Calculated properties

| compound | space group | system | measured | functional | result |
|---|---|---|---|---|---|
| Zr5Si2Bi | I4/mcm | - | - | DFT-r2SCAN | interband ε2 (3 eV) 12; interband ε2 (5 eV) 11 |
| K4Li2TiGe4O13 | P4nc | - | - | DFT-r2SCAN | bulk over shear modulus 1.62; longitudinal sound speed 5.19 km/s; transverse sound speed 3.02 km/s; mean sound speed 3.35 km/s; Debye temperature 409 K; minimum lattice thermal conductivity 1.1 W/(m K) |
| Cd4Te3S | Pmm2 | F on S's site | - | r2SCAN+rVV10 with HSE06 band edges | transition level above valence band (+1/-1) 1.01 eV; transition level below conduction band (+1/-1) 0.34 eV |
| KC3O5N4H | P-1 | - | - | r2SCAN shifted to the HSE06 gap | refractive index at long wavelengths 1.76; electronic permittivity 3.11; refractive index at 589 nm 1.83; birefringence at long wavelengths 0.309; birefringence at 589 nm 0.424; Abbe number 13 |
| La-Y-Ga-Sn compound LaYGaSn | Amm2 | - | - | MACE-MPA-0 (machine-learned potential) | volume 28.0 Å³/atom |
| barium zinc tin germanide (Ba₂Zn₃SnGe₄) | P4̄m2 | - | - | DFT-r2SCAN | elastic constant (C11) 78.1 GPa; elastic constant (C12) 60.5 GPa; elastic constant (C13) 31.2 GPa; elastic constant (C33) 98.4 GPa; elastic constant (C44) 42.8 GPa; elastic constant (C66) 28.5 GPa |
| Cu2HgGeSe2S2 | C2 | Li on Hg's site | - | r2SCAN with HSE06 band edges | transition level above valence band (0/-1) 0.02 eV; transition level below conduction band (0/-1) 0.74 eV |
| gallium aluminum nitride (GaAl₂N₃) | Immm | +1.5% (010) biaxial strain | GaAl2N3 (alloy, P63mc): band gap 4.87 eV (film, optical transmittance and reflectance) | DFT-PBEsol | computed band gap 2.47 eV |